When Lu2CaO2F4 (I4/mmm) is calculated with hybrid DFT (HSE06), the calculated bandgap energy is 6.26 eV.
When HgNa2I4 (I-42m) is calculated with DD-r²SCANH with spin-orbit coupling, the calculated bandgap energy is 3.69 eV.
We ran DFT (PBEsol) on TiTaNbAl5 (P4/mmm) and found that its calculated bandgap energy is 0.00 eV.
Experimentally, unstrained HgTe (F-43m) has a band gap of 0.0 eV (300 K). We ran DFT (r2SCAN) on wurtzite HgTe (P63mc) (on the lattice of CdTe) and found that its calculated bandgap energy is 0.00 eV.
When CuZnTeI (P3m1) is calculated with hybrid DFT (HSE06), the calculated bandgap energy is 2.12 eV.
We ran HSE06@PBE on the (100) surface of Ga3AsP2 (Cmc21) (17.5 Å film) and found that its calculated bandgap energy is 1.90 eV.
In experiments on PbClF (P4/nmm), the band gap is 5.2 eV (single crystal, reflection spectroscopy). We ran DD-RSH-CAM with spin-orbit coupling on matlockite (lead fluorochloride) and found that its calculated bandgap energy is 5.10 eV.
We ran hybrid DFT (HSE06) on K3BAs2 (C2/c) and found that its calculated bandgap energy is 2.10 eV.
We ran hybrid DFT (HSE06) on (NH4)2B4O7·H2O (Cc) and found that its calculated bandgap energy is 5.60 eV.
As measured, unstrained AlN (adamantine, P63mc) has a band gap of 6.2 eV (300 K). We ran GW (G₀W₀@PBE) on wurtzite aluminium nitride (uniaxially strained by -2.25% along [11-20]) and found that its calculated bandgap energy is 5.68 eV.
When Li4BH4Cl3 (Cc) is calculated with hybrid DFT (HSE06), the calculated bandgap energy is 7.65 eV.
When BP (F-43m) is measured, the band gap is 2.0 eV (300 K). When zinc-blende boron monophosphide (F-43m) is calculated with PBE0, the calculated bandgap energy is 2.80 eV.
When rhombohedral lanthanum oxide fluoride is calculated with DFT (PBEsol), the calculated bandgap energy is 4.26 eV.
We ran GW (G₀W₀@r²SCAN) on phosphorus(III) iodide (PI3) (P63cm) (start: r²SCAN) and found that its calculated bandgap energy is 3.28 eV.
We ran hybrid DFT (HSE06) on Mn4MgSe5 (P63/mmc) and found that its calculated bandgap energy is 2.19 eV.
When NbReSe4 (Pmma) is calculated with optB86b-vdW, the calculated bandgap energy is 0.48 eV.
We ran hybrid DFT (HSE06) on Sc2GeSiO7 (Cm) (-0.8% biaxial strain parallel to (001)) and found that its calculated bandgap energy is 6.60 eV.
We ran hybrid DFT (HSE06) on B2NAs (P-4m2) (+2% biaxial strain in the (001) plane) and found that its calculated bandgap energy is 0.84 eV.
When Cu2ThSi2 (I4/mmm) is calculated with DFT (r2SCAN), the calculated bandgap energy is 0.00 eV.
When KAlGe (P4/nmm) is calculated with hybrid DFT (HSE06), the calculated bandgap energy is 0.00 eV.
When Pb3BaCl8 (Pm-3m) is calculated with hybrid DFT (HSE06), the calculated bandgap energy is 4.29 eV.
As measured, Cd2BaP2 (P-3m1) has a band gap of 1.46 eV (powder, photoluminescence). We ran hybrid DFT (HSE06) on Cd2BaP2 (P-3m1) and found that its calculated bandgap energy is 1.54 eV.
We ran DFT (PBEsol) on rock-salt BaTe (Fm-3m) and found that its calculated bandgap energy is 1.45 eV.
When orthorhombic calcium zirconium oxide (Pnma) is calculated with hybrid DFT (HSE06), the calculated bandgap energy is 5.68 eV.
We ran DFT (PBEsol) on RuZrN (P4/nmm) and found that its calculated bandgap energy is 0.00 eV.
Experiment gives CdSnP2 (I-42d) a band gap of 1.17 eV (chalcopyrite, direct, lowest interband transition A). We ran DFT (r2SCAN) on chalcopyrite cadmium tin diphosphide and found that its calculated bandgap energy is 0.78 eV.
In experiments on unstrained CsAu (CsCl type, Pm-3m), the optical gap is 2.6 eV (298 K). We ran rSCAN on caesium auride (CsAu) (Pm-3m) (biaxially strained by +1% in the (001) plane, cell otherwise fixed) and found that its calculated bandgap energy is 1.24 eV.
We ran DFT (PBE) on Pt2BaK2 (Ibam) and found that its calculated bandgap energy is 1.37 eV.
When MgHgCd2Te4 (C2) is calculated with hybrid DFT (HSE06), the calculated bandgap energy is 1.81 eV.
When CdClF (P4/nmm) is calculated with hybrid DFT (HSE06), the calculated bandgap energy is 3.57 eV.
When Sc3P (Pnma) is calculated with DFT (r2SCAN), the calculated bandgap energy is 0.00 eV.
When Cu2SiSe3 (Imm2) is calculated with hybrid DFT (HSE06), the calculated bandgap energy is 0.63 eV.